{"compound": "WMo₃", "space_group": "C2/m", "method": "r2SCAN meta-GGA", "ΔH_f [eV atom⁻¹]": 0.0}
{"compound": "Cs₃Ag", "space_group": "Cmcm", "method": "r2SCAN meta-GGA", "ΔH_f [eV atom⁻¹]": 0.0}
{"compound": "TiAgCo₄", "space_group": "F4̄3m", "method": "MACE-MPA-0 (machine-learned potential)", "ΔH_f [eV atom⁻¹]": -0.1}
{"compound": "Zr₂TaN₃", "space_group": "Immm", "method": "AM05", "remark": "doubtful: it includes the strain energy of another functional's geometry", "ΔH_f [eV atom⁻¹]": -1.6}
{"compound": "cubic cadmium sulfide", "space_group": "F4̄3m", "experiment": "formation enthalpy -148 kJ/mol, or -0.765 eV per atom (at 298 K, by oxide melt solution calorimetry)", "method": "revPBE", "ΔH_f [eV atom⁻¹]": -0.6}
{"compound": "calcium hydroxide (Ca(OH)₂)", "space_group": "P3̄m1", "experiment": "formation enthalpy -987.2 kJ/mol (298 K)", "method": "SCAN", "ΔH_f [eV atom⁻¹]": -2.0}
{"compound": "VNi₂Si₃", "space_group": "I4̄2d", "method": "DFT (PBEsol)", "ΔH_f [eV atom⁻¹]": -0.4}
{"compound": "Na₅Ge₂Se₅", "space_group": "P1̄", "method": "r²SCAN+rVV10", "ΔH_f [eV atom⁻¹]": -1.0}
{"compound": "MnIr₄CuGa₂", "space_group": "P4/mmm", "method": "PET-OMat-S (machine-learned potential)", "remark": "not the ground state", "ΔH_f [eV atom⁻¹]": -0.3}
{"compound": "Nb₂Cr", "space_group": "I4/mcm", "method": "MACE-MPA-0 (machine-learned potential)", "ΔH_f [eV atom⁻¹]": 0.2}
{"compound": "Y₃Mg₃RhPd₂", "space_group": "P6̄2m", "method": "r2SCAN meta-GGA", "ΔH_f [eV atom⁻¹]": -0.7}
{"compound": "Hg₃TiO₂F₆", "space_group": "R3̄m", "method": "r²SCAN+rVV10", "ΔH_f [eV atom⁻¹]": -2.2}
{"compound": "KSrPmBr₆", "space_group": "P3̄1c", "method": "r²SCAN+rVV10", "ΔH_f [eV atom⁻¹]": -2.2}
{"compound": "Cs₄MoF₇", "space_group": "C2/m", "method": "r²SCAN+U", "ΔH_f [eV atom⁻¹]": -2.9}
{"compound": "Be2ZnHg5S8", "space_group": "C2", "method": "r2SCAN meta-GGA", "ΔH_f [eV atom⁻¹]": -0.5}
{"compound": "ZrTiVMnGe2", "space_group": "Pmc21", "method": "r2SCAN meta-GGA", "ΔH_f [eV atom⁻¹]": -0.6}